DFT results

- Cd3Hg3SSe5 (P3m1): PET-OMat-S+D3(BJ) (machine-learned potential) (remark: without LO-TO splitting) highest zone-center phonon frequency 262 cm-1
- rock salt lead polonide: r²SCAN+rVV10 (remark: without LO-TO splitting) highest zone-center phonon frequency 18 cm-1
- alpha-Ga4GeO8 (C2/m): DFT-PBEsol (remark: without LO-TO splitting) highest zone-center phonon frequency 788 cm-1
- cubic NaLaAuP (F4̄3m): DFT-PBEsol (remark: without LO-TO splitting) highest zone-center phonon frequency 183 cm-1
- trigonal In₂Ga₄PAs₅ (P3m1): SevenNet-l3i5+D3(BJ) (machine-learned potential) (remark: without LO-TO splitting) highest zone-center phonon frequency 334 cm-1
- MgGa6Al (P4/mmm): DFT-PBEsol (remark: without LO-TO splitting) highest zone-center phonon frequency 238 cm-1
- orthorhombic KCuAlF₆ (Pnma): DFT-r2SCAN (remark: without LO-TO splitting) highest zone-center phonon frequency 683 cm-1
- Y2CuGa (Fm-3m): PET-OMAD-S (machine-learned potential) (remark: without LO-TO splitting) highest zone-center phonon frequency 160 cm-1
- NaNbSe2 (P63/mmc): DFT-r2SCAN (remark: without LO-TO splitting) highest zone-center phonon frequency 309 cm-1
- monoclinic SnSi₄Ge₂C (Pm), +2% biaxial strain in the (001) plane, other dimensions held: DFT-HSE06 (remark: without LO-TO splitting) highest zone-center phonon frequency 741 cm-1
- CuAs2O4 (P42/mbc): DFT-r2SCAN (remark: without LO-TO splitting) highest zone-center phonon frequency 784 cm-1; vs lab value: highest zone-centre phonon = 806.4 cm⁻¹ (tetragonal trippkeite (schafarzikite type), 295 K, Raman spectroscopy)
- hexagonal LuCuGe (P6₃/mmc), on the lattice of LuCuSi: DFT-HSE06 (remark: without LO-TO splitting) highest zone-center phonon frequency 267 cm-1
- tetragonal AgZn₂F₆ (P4₂/mnm): DFT-r2SCAN (remark: has imaginary modes; without LO-TO splitting) highest zone-center phonon frequency 507 cm-1
- tetragonal Ta₈Co₃C (P422): DFT-PBEsol (remark: without LO-TO splitting) highest zone-center phonon frequency 376 cm-1
- rhombohedral NbMoCN (R3m), at 2.5 GPa: DFT-r2SCAN (remark: without LO-TO splitting) highest zone-center phonon frequency 705 cm-1
- trigonal Sn₄Ge₇Si (P3m1), -3% biaxial strain in the (0001) plane, other dimensions held: MACE-MPA-0 (machine-learned potential) (remark: without LO-TO splitting) highest zone-center phonon frequency 341 cm-1
- chalcopyrite cadmium silicon diarsenide (I4̄2d), +2% biaxial strain in the (100) plane, other dimensions held: DFT-r2SCAN (remark: without LO-TO splitting) highest zone-center phonon frequency 367 cm-1
- orthorhombic Cd₂HgS₂Te (Imm2), +1.5% biaxial strain in the (010) plane: DFT-r2SCAN (remark: without LO-TO splitting) highest zone-center phonon frequency 264 cm-1
- rhombohedral CdAlPSe (R3m): DFT-r2SCAN (remark: without LO-TO splitting) highest zone-center phonon frequency 404 cm-1
- wurtzite BeS (P63mc), at 4.5 GPa: DFT-PBEsol (remark: without LO-TO splitting) highest zone-center phonon frequency 640 cm-1
- trigonal NaTlS (P3m1): PBEsol+D3(BJ) (remark: without LO-TO splitting) highest zone-center phonon frequency 224 cm-1
- monoclinic Sb₂RuFeO₆ (Cm): MACE-MPA-0 (machine-learned potential) (remark: doubtful: it relaxed to a cell whose proportions differ from the given one's by over 8%; without LO-TO splitting) highest zone-center phonon frequency 623 cm-1
- monoclinic Y₄AsP₂Se (P2/m), +1.5% biaxial strain in the (001) plane: DFT-r2SCAN (remark: without LO-TO splitting) highest zone-center phonon frequency 298 cm-1
- orthorhombic CoAl₅ (Pmmm): EAM (force field) (remark: without LO-TO splitting) highest zone-center phonon frequency 298 cm-1
- hexagonal Mn₃AsO₈ (P6₃mc): r²SCAN+U (remark: has imaginary modes; without LO-TO splitting) highest zone-center phonon frequency 701 cm-1
- orthorhombic Na₂ZnSiS₂Se₂ (Fmm2), +1.2% biaxial strain in the (010) plane: DFT-PBEsol (remark: without LO-TO splitting) highest zone-center phonon frequency 476 cm-1
- monoclinic CoPtTi₂Si₄ (Pm): MACE-MPA-0 (machine-learned potential) (remark: doubtful: it relaxed to a cell whose proportions differ from the given one's by over 8%; without LO-TO splitting) highest zone-center phonon frequency 337 cm-1
- orthorhombic Ta₃W₃Mo₂ (Cmm2): EAM (force field) (remark: without LO-TO splitting) highest zone-center phonon frequency 240 cm-1
- orthorhombic chromium tetraboride (Immm): DFT-r2SCAN (remark: has imaginary modes; without LO-TO splitting) highest zone-center phonon frequency 957 cm-1
- La2AgCd3 (P-6m2), at 1.5 GPa: MACE-MPA-0 (machine-learned potential) (remark: without LO-TO splitting) highest zone-center phonon frequency 128 cm-1
- Bi3Mn4O12(NO3) (P312): r²SCAN+U+rVV10 (remark: without LO-TO splitting) highest zone-center phonon frequency 1376 cm-1
- tetragonal Ga₄PAs₂Sb (I4̄), -2% uniaxial strain along [110]: DFT-HSE06 (remark: without LO-TO splitting) highest zone-center phonon frequency 350 cm-1